DFT (r2SCAN) gives Au$_{12}$CuZn$_{3}$ (space group P4/mmm, #123) a states at the Fermi level per eV per atom of its element (Cu 3d) of 0.067, a states at the Fermi level per eV per atom of its element (Au 5d) of 0.11 and a states at the Fermi level per eV per atom of its element (Zn 3d) of 0.003. SCAN predicts that Zn2Y (space group Fd-3m) (remark: doubtful: the average over energy may be far from the value at the Fermi level itself, and can even change the other way) has a density of states within about 0.2 eV of the Fermi level of 0.543 states/eV per atom. DFT (r2SCAN) predicts that the (0001) surface plane of AsC$_{2}$Nb$_{3}$ (space group P6$_{3}$/mmc, #194) has an adsorption energy of whole H2O in r2SCAN of -1.44 eV. r2SCAN+rVV10 shifted to the HSE06 gap gives C$_{2}$H$_{6}$NaO$_{3}$PSe (space group P2$_{1}$/c, #14) a refractive index at long wavelengths of 1.67, an electronic permittivity of 2.77, a refractive index at 589 nm of 1.69, a birefringence at long wavelengths of 0.102, a birefringence at 589 nm of 0.113 and a Abbe number of 43. DFT-PBEsol gives Zr10CrW (space group P-1) (-1.6% biaxial strain in the (001) plane) a volume of 20 Å³/atom. DFT (r2SCAN) predicts that AuGdSe$_{2}$ (space group P-42$_{1}$m, #113) has an energy above hull of 83 meV/atom, a cohesive energy of 4.42 eV/atom, a density of 8.62 g/cm³ and a formation energy with spin-orbit coupling of -1.281 eV/atom. DFT (r2SCAN) predicts that Ru$_{3}$Ti$_{5}$ (space group P4/mmm, #123) has a density of 7.53 g/cm³, an energy above competing phases of 8 meV/atom, a cohesive energy of 5.93 eV/atom and a states at Fermi level of 0.65 per eV per atom. r2SCAN+rVV10 shifted to the HSE06 gap gives SSr$_{3}$Te$_{2}$ (space group P-3m1, #164) a refractive index at long wavelengths of 2.27, an electronic permittivity of 5.14, a refractive index at 589 nm of 2.41, a birefringence at long wavelengths of 0.012, a birefringence at 589 nm of 0.007 and an onset of direct absorption at 1 per μm of 3.13 eV. r2SCAN with HSE06 band edges gives a Ti vacancy in BaO$_{11}$Ti$_{5}$ (space group P2$_{1}$/c, #14) (4e (0.49, 0.17, 0.07)) a transition level above valence band (+2/0) of 1.00 eV, a transition level below conduction band (+2/0) of 3.28 eV, a transition level above valence band (0/-1) of 1.45 eV and a transition level below conduction band (0/-1) of 2.84 eV. DFT (r2SCAN) predicts that Y3MnIn3Ge2 (space group P-62m) has an electrons per atom (filled shells, In 5p) of 2.2, a band centre from the Fermi level (filled shells, In 5p) of -3.30 eV, an electrons per atom (filled shells, Ge 4s) of 1.3, a band centre from the Fermi level (filled shells, Ge 4s) of -8.92 eV, an electrons per atom (filled shells, Ge 4p) of 3.0 and a band centre from the Fermi level (filled shells, Ge 4p) of -2.88 eV. DFT (r2SCAN) gives B$_{3}$F$_{12}$Nd (space group P6$_{3}$/m, #176) a volume of 13 Å³/atom. DFT (r2SCAN) predicts that CoFeP (space group P-62m, #189) has a net moment of 0.7 μB/atom. r2SCAN + SOC predicts that Cr$_{3}$NPd (space group P-4m2, #115) has an orbital moments (spins along c, Pd) of -0.001 μB and an orbital moments (spins along a, Pd) of 0.002 μB. In experiments on LiPd (Pm-3m), the volume is 13.19 Å³/atom (diffraction). DFT (r2SCAN) predicts that B2 LiPd has a volume of 13 Å³/atom. DFT (r2SCAN) gives K$_{2}$O$_{12}$P$_{4}$Zn (space group Cc, #9) a distance to the next valence band of 0.00 eV. DFT (LDA) predicts that At$_{2}$Pb (space group P6$_{3}$mc, #186) has a mean electron mass of 0.19 m_e.